Computed values

At the HSE06 level, Al2GaZr (Fmmm) shows a cell volume per atom of 17.5 Å³ per atom.
At the PBEsol level, TiAg2 (Cmmm) shows a cell volume per atom of 16.8 Å³ per atom.
According to HSE06, AlC2Ta3 MAX phase ([1-100] axis strained uniaxially by +1.5%) has a cell volume per atom of 13.2 Å³ per atom. In the lab, unstrained AlC2Ta3 (P63/mmc) shows a volume of 13.18 Å³/atom (293 K, diffraction).
According to r²SCAN, Ge (C2/m) has a cell volume per atom of 23.8 Å³ per atom. In the lab, Ge (Fd-3m) shows a volume of 22.63 Å³/atom (298 K, diffraction).
At the r²SCAN level, Bi2Ga4PSb (R3m) shows a cell volume per atom of 28.1 Å³ per atom.
According to r²SCAN+U, GeO4W (Cmmm) has a cell volume per atom of 10.4 Å³ per atom.
According to r²SCAN, BaSe4SrTi (P2_1/m) has a cell volume per atom of 30.7 Å³ per atom.
At the HSE06 level, In3CuCl4 (I-42m) shows a cell volume per atom of 36.7 Å³ per atom.